Experimentally, C6H8N4O2 (P21/c) has a volume of 8.21 Å³/atom (100 K, diffraction).
Task: estimate the r2SCAN+rVV10 result for C₆H₈N₄O₂ (P2₁/c, #14).
Answer: volume 7.7 Å³ per atom

Q: What does r2SCAN+rVV10 give for Sn6Sb2AsTe3 (C2/m)?
A: The states at the Fermi level is 0.55 per eV per atom.

Q: What does r2SCAN+rVV10 shifted to the HSE06 gap give for BSeF (P2₁/m, #11)?
A: The onset of direct absorption at 1 per μm is 3.37 eV, the calculated onset above band gap is 0.32 eV, the onset of direct absorption at 10 per μm is 5.03 eV, the direct absorption at 589 nm is 0.00 per μm and the efficiency of an ideal solar cell 0.5 μm thick by direct absorption is 1.8 %.

Task: estimate the r²SCAN result for Co₂ScGeC (Cmcm, #63).
Answer: states at the Fermi level per eV per atom of its element (Sc 3d) 0.28, states at the Fermi level per eV per atom of its element (Co 3d) 0.48, states at the Fermi level per eV per atom of its element (Ge 4s) 0.012, states at the Fermi level per eV per atom of its element (Ge 4p) 0.12 and states at the Fermi level per eV per atom of its element (C 2p) 0.16

Experimentally, Sn3Sc5 (P63/mcm) has a = 8.35, c = 6.055 Å (diffraction).
Q: What does PBE+D3 give for Sn₃Sc₅ (P6₃/mcm, #193)?
A: The lattice constant a is 8.355 Å and the lattice constant c is 5.992 Å.

Q: What does r²SCAN give for Ni₃Ir₂ (I4/mmm, #139)?
A: The calculated band gap is 0.00 eV.

Q: What does HSE06 give for bismuth scandate (C2/m, #12)?
A: The calculated least direct gap is 4.01 eV, the calculated band gap with spin-orbit coupling is 3.09 eV and the calculated least direct gap with spin-orbit coupling is 3.81 eV.

Task: estimate the r2SCAN+U and HSE06 result for MnPdAsO6 (C2/c).
Answer: static dielectric constant 14.4

Task: estimate the r²SCAN result for In₄Sc₅Y (P4/mmm, #123).
Answer: states at the Fermi level 0.59 per eV per atom

Q: What does r²SCAN give for IrSrF₆ (P-1, #2)?
A: The electrons per atom (filled shells, Ir 5d) is 6.4, the band centre from the valence band top (filled shells, Ir 5d) is -3.20 eV, the electrons per atom (filled shells, F 2p) is 5.6 and the band centre from the valence band top (filled shells, F 2p) is -4.50 eV.

Task: estimate the r2SCAN with HSE06 band edges result for hydrogen at an interstitial site in GaCuTeS (Cc, #9) (at the allowed chemical potentials that minimize its formation energy) (remark: further charges may be stable).
Answer: formation energy with Fermi level in mid gap 1.92 eV

Q: What does r²SCAN give for ZrHfSr₂P₄ (P2/m, #10)?
A: The bulk modulus is 82 GPa.

Task: estimate the optB86b-vdW result for Ta2Mn3Al (P4/mmm) (-3.6% biaxial strain in the (110) plane, other dimensions held).
Answer: magnetic moment 0.24 μB per atom

Q: What does TM give for Al₄NP₂As (Pmm2, #25)?
A: The formation energy is -0.53 eV per atom.

Q: What does GGA-PBEsol give for Sn₂Pb₂SeTe₃ (R-3m, #166)?
A: The calculated gap between filled and empty levels is 0.077 eV.

Q: What does r²SCAN give for Li2Ba4Cd3P6 (Cmcm)?
A: The formation energy is -0.97 eV per atom.